Calculated properties

[r²SCAN] Ti2IrGa [Cmmm]: CIELAB lightness L* = 78, colour parameter a* = 0.00, CIELAB b* = 0.00, C* = 0.00
[r²SCAN] V2Ni9Pt [P4/mmm]: net magnetic moment μ = 0.00 μ_B/atom
[HSE] NiTa2Te2O10 [P-1]: computed minimum vertical gap between the valence and conduction bands = 4.43 eV, bandgap calculated with spin–orbit coupling (SOC) = 4.34 eV
[r²SCAN with HSE06 band edges] Mg3TeO6 [R-3], O vacancy, site 18f at 0.03 0.2 0.4 (remark: further charges may be stable): free-to-bound emission linewidth at 300 K (hole capture in charge state 0) = 0.68 eV
[r²SCAN] Ti2V2Al3 [Cmmm]: density ρ = 4.39 g cm⁻³
[r²SCAN+rVV10] Cu2Ga2TeSe3 [C2], (20-1) surface: surface energy = 0.57 J/m^2
[r²SCAN+rVV10] W2MoTe4Se2 [P3m1]: principal EFG component Vzz at the Mo site = -8.88 ×10²¹ V/m², asymmetry parameter of the electric field gradient at Mo = 0.00, abs(CQ) for Mo = 4.73 MHz, position of the highest-frequency peak in the molybdenum NQR spectrum = 1.42 MHz
[r²SCAN+rVV10 with HSE06 band edges] CaAl2Si2-type BaMg2As2, barium-on-magnesium antisite defect, in the growth limit that most favours this defect: formation energy (charge +1, Fermi level at VBM) = 1.96 eV, formation energy (charge 0, Fermi level at VBM) = 1.70 eV
[r²SCAN] Sc2Ru3Ga3 [Pmmm]: optical absorption per unit volume of a small spherical particle in water between 400 and 700 nm = 13 μm²/μm³, optical absorption per unit volume of a small spherical particle in water between 700 and 1350 nm = 5.5 μm²/μm³
[MS1] LaHfSbO6 [P312], +1% biaxial strain in the (11-20) plane: strong optical absorption onset E_onset at 10 μm⁻¹ = 4.705 eV, spectral reflectance at 589 nm = 11.39 %, RI at 589 nm = 2.019, Im(ñ) at 589 nm = 0.000, RI at 193 nm = 2.427, Im(ñ) at 193 nm = 0.452
[r²SCAN] Co3Pd2O9 [P-1]: maximum atomic magnetic moment μ_max = 0.54 μ_B, saturation magnetic polarisation Js = 0.00 T, energy gain of the FM state over the most stable alternative spin configuration = -5 meV per magnetic atom
[r²SCAN+rVV10 shifted to the HSE06 gap] C8N4S3 [P21/c]: computed energy difference ΔE (absorption onset minus band gap) = 0.03 eV, optical absorption edge at 10 μm⁻¹ (direct transitions only) = 2.86 eV, direct absorption coefficient at 589 nm = 0.00 per μm, ideal solar conversion efficiency of a 0.5 micron thick PV cell without phonon-assisted absorption = 14.8 %
[r²SCAN with HSE06 band edges] orthorhombic Sr2Si, barium incorporated on the strontium sublattice, Wyckoff 4c, x = 0.02, y = 0.25, z = 0.17, in the chemical potential limit that most favors the defect: formation energy (charge 0, Fermi level at VBM) = 0.10 eV
[r²SCAN with HSE06 band edges] Cu2HgGeSe2S2 [C2], F on S's site, in the growth that favours it most: formation energy with the Fermi level at midgap = 0.80 eV
[HISS] Y2TiAu6 [P6/mmm]: spin polarization around the Fermi energy = -9.03 %, maximum local spin moment = 1.466 μ_B
[r²SCAN] BaAlNbO5 [C2/c], self-trapped electron polaron: polaron stabilization energy = 0.44 eV, energy level below the conduction band minimum = 1.04 eV, strain energy of the distorted lattice = 0.60 eV
[r²SCAN+rVV10 with HSE06 band edges] orthorhombic FeAl6(111) contact to trigonal La2O2S(0001) (remark: this method failed a lab check: a barrier's change between two metals on one substrate): electron injection barrier = 0.90 eV, hole injection barrier = 3.18 eV
[r²SCAN] amorphous IGO (Ga:In = 94:6) (remark: a learned potential made the glass): static k value = 10.902
[r²SCAN+U] Ba2NpCmO6 [C2/m]: E_hull = 0.0 meV/atom, density ρ = 8.37 g cm⁻³, M_tot = 9 μB per formula unit
[r²SCAN] Ce2Pt2Pb [P4/mbm]: V/N = 24.1 Å3/atom
[r²SCAN] Ca2La3Mg2 [Cmmm]: average Ca Bader charge = 0.89 e, average La Bader charge = 0.19 e, average Mg Bader charge = -1.18 e
[r²SCAN with HSE06 band edges] cubic GaP, silicon incorporated on the phosphorus sublattice, in the growth limit that most favours this defect: formation energy (charge 0, Fermi level at VBM) = 1.34 eV, formation energy (charge -1, Fermi level at VBM) = 1.56 eV
[GGA-PBEsol] rutile SnO2: V/N = 12.2 Å3/atom [experiment: volume 11.97 Å³/atom (diffraction)]
[r²SCAN+rVV10] PbS2 [Pa-3]: S–S nearest-neighbor distance = 2.08 Å, nearest-neighbour Pb–S distance = 2.97 Å
[r²SCAN] rock-salt ScS [Fm-3m], uniaxially strained by -0.75% along [001]: lowest optical phonon frequency at Γ (imaginary shown as negative) = 313.9 cm-1
[r²SCAN] Ti7TaC8 [Fm-3m]: Drude plasma energy ħΩ_p = 4.50 eV, rms band velocity at the Fermi level = 6.97 ×10⁵ m/s, ρλ = 17.2 ×10⁻¹⁶ Ω m²
[DD-RSH-CAM] YAl7N8 [Cm], interstitial H: charge-state transition level (1+/1-) referenced to the VBM = 3.66 eV, charge-state transition level (1+/1-) under the CBM = 1.56 eV
[r²SCAN] YAsS [Pnma]: mean vibrational wavenumber of the Y sublattice = 147 cm-1, mean vibrational wavenumber of the As sublattice = 150 cm-1, mean vibrational wavenumber of the S sublattice = 246 cm-1
[r²SCAN] Sc12MgFe6 [Im-3]: orbital-resolved DOS at EF for Sc 3d (eV⁻¹ per Sc atom) = 0.97, orbital-resolved DOS at EF for Fe 3d (eV⁻¹ per Fe atom) = 0.60
[HSE06 + SOC] black P: σa/τ (undoped, 300 K) = 8.9e-05 ×10¹⁸ per Ω m s, σa/τ (undoped, 600 K) = 0.018 ×10¹⁸ per Ω m s, σa/τ (undoped, 900 K) = 0.18 ×10¹⁸ per Ω m s, undoped electrical conductivity over relaxation time along the b axis at 300 K = 0.00040 ×10¹⁸ per Ω m s, undoped electrical conductivity over relaxation time along the b axis at 600 K = 0.061 ×10¹⁸ per Ω m s, undoped electrical conductivity over relaxation time along the b axis at 900 K = 0.43 ×10¹⁸ per Ω m s
[HSE] SnSi2 [Pmna], [010] axis strained by +3%, remaining dimensions unchanged: computed bandgap energy = 0.00 eV
[r²SCAN+D3(BJ)-ATM] Y2CBr2 [R-3m], sheet, 2 layers (remark: doubtful): directionally averaged hole effective mass (harmonic mean) = 0.835 mₑ